TlLaOSe (P-3m1) was studied in r2SCAN meta-GGA, where its cell volume per atom equals 25.6 Å³/atom.

CaCd2Br6 (P-31m) was studied in r²SCAN+rVV10, where its maximum phonon frequency ω_max at the Gamma point (no NAC) equals 208 cm⁻¹, its wavenumber of the most intense Raman band in the 120–400 cm⁻¹ region equals 143 cm⁻¹, its Raman efficiency of the most intense line between 120 and 400 cm⁻¹ equals 431.5 10⁻⁹ per cm and steradian, its Raman efficiency summed over all non-longitudinal modes between 120 and 400 cm⁻¹ equals 460.1 10⁻⁹ per cm and steradian and its area fraction of the most intense Raman band in the 120–400 cm⁻¹ range among all bands above 50 cm⁻¹ (excluding longitudinal modes) equals 84 %.

HoBO3 (C2/c) (temperature: 300) was studied in Boltzmann equation in r²SCAN, where its lattice thermal conductivity (κ_xx + κ_yy + κ_zz)/3 at 300 K (r2SCAN, BTE) equals 6.14 W m⁻¹ K⁻¹, its lattice thermal conductivity along the least conductive direction at 300 K (r2SCAN) equals 5.41 W m⁻¹ K⁻¹, its κ_L,max/κ_L,min (r2SCAN, 300 K) equals 1.3, its mean relative phonon linewidth at 300 K (r2SCAN) equals 2.1 % and its wave-like tunneling fraction of the lattice thermal conductivity at 300 K from the Boltzmann transport equation with r2SCAN equals 7 %.

Within r2SCAN meta-GGA, BaAl2Se4 (Cccm) is found to have a cell volume per atom of 29.3 Å³/atom.

BaCuScTe3 (Cmcm) was studied in r²SCAN+rVV10, where its ε(0) equals 19.3.

rock-salt stannous telluride (Fm-3m) was studied in PET-OMAD-S (machine-learned potential), where its cell volume per atom equals 31.0 Å³/atom. Experiment gives it a volume of 31.11 Å³/atom (diffraction).

Within r²SCAN+rVV10, averaged at 300 K, SrAg2GeSe4 (I222) is found to have an avg. m_h* of 0.36 m_e.

Within PBE0, caesium arsenate (Imm2) is found to have a cell volume per atom of 24.4 Å³/atom. In the lab, Cs3AsO4 (Pnma) shows a volume of 23.30 Å³/atom (diffraction).

Within DFT (PBEsol), YTh3 (R-3m) is found to have a D_calc of 10.71 g/cc and a N(E_F) of 1.30 per eV per atom.

rock-salt muriate of potash was studied in r²SCAN+rVV10, where its phonon mean free path at 50% cumulative lattice thermal conductivity at 300 K (BTE, r2SCAN) equals 12.9 nm, its average lattice thermal conductivity κ_L at 300 K without isotope scattering (Boltzmann transport equation, r2SCAN) equals 7.01 W m⁻¹ K⁻¹, its r2SCAN BTE 4ph share of heat-carrying phonon scattering at T = 300 K equals 30 %, its max. principal κ_L (300 K, BTE, r2SCAN) equals 6.90 W m⁻¹ K⁻¹, its a-axis lattice thermal conductivity at 300 K (r2SCAN, phonon BTE) equals 6.90 W m⁻¹ K⁻¹ and its lattice contribution to the thermal conductivity along b at 300 K (Boltzmann transport, r2SCAN meta-GGA) equals 6.90 W m⁻¹ K⁻¹. As measured, it has a thermal conductivity of 6.7 W/(m K) (sylvite, 298 K).

ZnBe3Se4 (I-42m) (temperature: 300, bands: hse06, carriers: holes, doping: 19) was studied in derived from HSE06 and from r²SCAN's bands fitted to HSE06's (with spin-orbit coupling), where its calculated E_g^SOC equals 3.39 eV.

Within PBEsol+DMFT at 600 K, 3R-silver iron oxide (double counting: following, kelvin: 600) is found to have a proportion of states on the magnetic ions at that gap's poorer edge of 6 %.

NbWGe4 (P4/mmm) (on the lattice of VWGe4) was studied in DFT (PBEsol), where its avg. NN distance r_NN equals 2.673 angstrom and its avg. NN distance at the Nb site (10 neighbors) equals 2.698 angstrom.

EuRhAs (P63/mmc) was studied in r2SCAN meta-GGA, where its cell volume per atom equals 21.6 Å³/atom.

Within PBEsol, quasi-harmonic to first order, CuGe2P2 (I41/amd) is found to have an orientationally averaged linear TEC α at T = 300 K (GGA-PBEsol) of 5.3 ppm/°C, an average linear thermal expansion coefficient from 300 to 1000 K calculated with PBEsol of 6.3 ppm/°C, a mode-averaged Grüneisen parameter at 300 K calculated with the PBEsol functional of 0.70 and a PBEsol thermal pressure coefficient at 300 K of 1.35 MPa/K.

Ba2Zn2I (R-3m) was studied in r²SCAN+rVV10, where its photon-energy span of the hyperbolic band equals 0.00 eV, its C* equals 28, its CIE 1976 lightness (L*) equals 71, its redness (a*) equals -4, its b* (yellowness/blueness) equals 27 and its lowest of the three principal plasma energies equals 1.51 eV.